Computed values

Crystal & Space group & Case & Functional & Remark & Result & observed \\
\hline
C2 Hf4 Si1 Sn1 & P-6m2 & - & PET-OMAD-S (machine-learned potential) & - & lowest optical phonon at the zone centre (negative if imaginary) 56.28 cm⁻¹ & - \\
Ge3 Mo1 Ni12 & P4/mmm & - & DFT (r2SCAN) & - & unscreened plasma energy of free electrons 2.37 eV; least unscreened plasma energy over polarisations 1.46 eV; lowest plasmon 17.98 eV; plasmonic quality −ε1/ε2 at 633 nm 0.38; sunlight absorbed by an opaque piece 35 %; daylight through a 10 nm film 17 % & - \\
Al1 In1 N2 & I-42d & Ni_In center & r²SCAN with HSE06 band edges & - & transition level above valence band (+2/+1) 0.02 eV; transition level below conduction band (+2/+1) 2.52 eV; transition level above valence band (+1/0) 0.53 eV; transition level below conduction band (+1/0) 2.00 eV; transition level above valence band (0/-1) 2.03 eV; transition level below conduction band (0/-1) 0.50 eV & - \\
Cu1 La1 Sr1 Te3 & Cmcm & - & hybrid DFT (HSE06) & - & computed band gap 1.4 eV & - \\
Al1 I3 Na2 & Immm & - & DFT (r2SCAN) & - & density 3.586 g/cm³; mean distance to the nearest neighbour 3.240 Å; lattice constant a 4.616 Å; lattice constant b 6.536 Å; lattice constant c 13.93 Å; mean distance from the Al site to its 6 nearest neighbours 3.311 Å & - \\
Ag1 Cd1 Cu1 Si1 Te4 & I-4 & N_Te center, growth conditions most conducive to defect formation & r²SCAN+rVV10 with HSE06 band edges & - & formation energy with Fermi level at valence band top (charge 0) 3.85 eV; formation energy with Fermi level at valence band top (charge -1) 3.89 eV & - \\
F6 Fr2 Sc1 Tl1 & Fm-3m & - & DFT (r2SCAN) & - & electron density of states mass 2.5 m_e; effective density of conduction states at 300 K 1e+20 per cm³; distance to the next conduction band 0.44 eV; hole mass 1.4 m_e; hole density of states mass 3.2 m_e; effective density of valence states at 300 K 1.5e+20 per cm³ & - \\
InN & F-43m & - & derived from HSE06, and from the study of doping limits (r²SCAN, against HSE06's band edges) & - & span between the two doping limits 2.81 eV & - \\
Na2 Pb1 S3 Se1 Zn1 & Cm & - & DFT-PBEsol & - & lowest optical phonon at the zone centre (negative if imaginary) 50.25 cm⁻¹ & - \\
Ca2 Ga1 Mn1 S5 & Cmc21 & - & DFT (r2SCAN) & - & electron density of states mass 2.2 m_e; effective density of conduction states at 300 K 8.2e+19 per cm³; distance to the next conduction band of its spin 0.28 eV; hole mass 1.6 m_e; hole density of states mass 3.8 m_e; effective density of valence states at 300 K 1.8e+20 per cm³ & - \\
Ca4 Ge1 O20 Si3 Ti4 & P1 & - & DFT (r2SCAN) & signs depend on the cell's orientation & second-harmonic coefficient (d22) 2.87 pm/V; second-harmonic coefficient (d12) -0.89 pm/V; second-harmonic coefficient (d11) -0.68 pm/V; second-harmonic coefficient (d16) 0.62 pm/V; second-harmonic coefficient (d32) 0.41 pm/V; second-harmonic coefficient (d23) 0.37 pm/V & - \\
Al1 As3 Ga4 P2 & Cm & - & mBEEF & - & hole mass (harmonic mean over directions) 0.207 m_e & - \\
Sr2Ti6O11N2 & Cm & - & DFT (r2SCAN) & signs depend on the cell's orientation & piezoelectric stress coefficient (e31) 0.13 C/m²; piezoelectric stress coefficient (e32) 0.30 C/m²; piezoelectric stress coefficient (e33) 0.17 C/m²; piezoelectric stress coefficient (e35) -0.59 C/m² & - \\
La2 Se5 Zr1 & Pnma & - & r²SCAN+rVV10 & - & nearest neighbours (Zr–Se) 2.69 Å; nearest neighbours (La–Se) 3.02 Å & - \\
O7 V1 Y3 & C2221 & - & DFT (r2SCAN) & has imaginary modes & electronic permittivity 5.22; refractive index 2.29; birefringence 0.097; reflectance below the gap 0.153; electronic polarisability 19.5 Å³ per formula unit; highest polar longitudinal frequency 825 cm-1 & - \\
HfZrO4 & Pc & Al on Hf's site next to Ti on Hf's site, an ordered alloy & hybrid DFT (HSE06) & Al_Hf–Ti_Hf can rearrange into a lower defect & net spin moment (charge 0) 1 μB; net spin moment (charge -1) 0 μB; net spin moment (charge -2) 1 μB; net spin moment (charge -3) 2 μB & - \\
Ge1 S1 Sb1 & Pnna & electrons as charge carriers & r²SCAN with spin–orbit coupling & - & Seebeck coefficient at 600 K (doping 1e+18 per cm³) -642 μV/K; Seebeck coefficient at 600 K (doping 1e+19 per cm³) -444 μV/K; Seebeck coefficient at 600 K (doping 1e+20 per cm³) -253 μV/K; Seebeck coefficient at 600 K (doping 1e+21 per cm³) -91 μV/K & - \\
C3 Pr4 Si8 W8 & P4/mmm & (001) face, alt. termination & DFT (r2SCAN) & - & surface energy 1.7 J/m² & - \\
FeP2(001) (Pnnm) with a SrZnO2(001) (Pnma) overlayer & - & - & r²SCAN+rVV10 & - & work of separation 1.68 J/m²; shortest distance across 1.89 Å; interface dipole -0.993 eV & - \\
Ag1 S1 Sb1 & C2/m & pressurized to 1.5 GPa & DFT (r2SCAN) & - & volume 23 Å³ per atom & - \\
Ca2 Pb4 S3 Se3 & P2/m & - & DFT (r2SCAN) & - & volume 27 Å³ per atom & - \\
Cu2MgSiSeS3 & Cm & - & DFT (r2SCAN) & without LO-TO splitting & highest zone-center phonon 494 cm⁻¹ & - \\
Ag1 Dy1 Sn1 & P63mc & Sn-119 Mossbauer data & DFT (r2SCAN) & - & isomer shift against CaSnO3 or SnO2 (Sn) 1.69 mm/s; quadrupole splitting (Sn) -0.50 mm/s; field gradient Vzz (Sn) 5.98 ×10²¹ V/m²; field gradient's asymmetry (Sn) 0.00 & - \\
Cu2S & P43212 & P on S's site, in the growth that favours it most & r²SCAN with HSE06 band edges & - & formation energy with Fermi level at valence band top (charge -1) 1.50 eV & - \\
Mo1 Nb1 S8 W2 & Pmm2 & - & r²SCAN+rVV10 & - & colour CIELAB (L*) 65; colour CIELAB (a*) 1; colour CIELAB (b*) -7; colour CIELAB (C*) 7 & - \\
LiVH4P4O14 & P-1 & - & r²SCAN+U+rVV10 & - & quadrupole coupling size (V) 7.55 MHz; highest NQR line (V) 1.59 MHz & - \\
InGaSb2 & P-4m2 & +1.8% shear strain between [110] and [001] & DFT (r2SCAN) & doubtful: the gap is so narrow that the bands may be crossed or inverted & computed band gap 0.1 eV & unstrained Ga0.5In0.5Sb (alloy, F-43m): band gap 0.43 eV \\
Fe2 Mg3 O7 & Cmc21 & - & r²SCAN+U & - & distance to the next valence band of its spin 0.28 eV & - \\
stannite-type Cu2ZnGeSe4 & - & - & r²SCAN0 & - & volume 22 Å³ per atom & volume 21.73 Å³/atom (diffraction) \\
AlTe2 & C2/m & - & r²SCAN+rVV10 & - & nearest neighbours (Al–Te) 2.65 Å & - \\
Al1 As1 In1 P1 & R3m & +2% isotropic strain within the (0001) plane & DFT (r2SCAN) & - & energy relative to the unstrained cell 9.171 meV/atom; mean in-plane stress, positive in tension 2.964 GPa & - \\
B6 V2 Y1 & P6/mmm & - & DFT (r2SCAN) & - & bulk modulus 204 GPa & - \\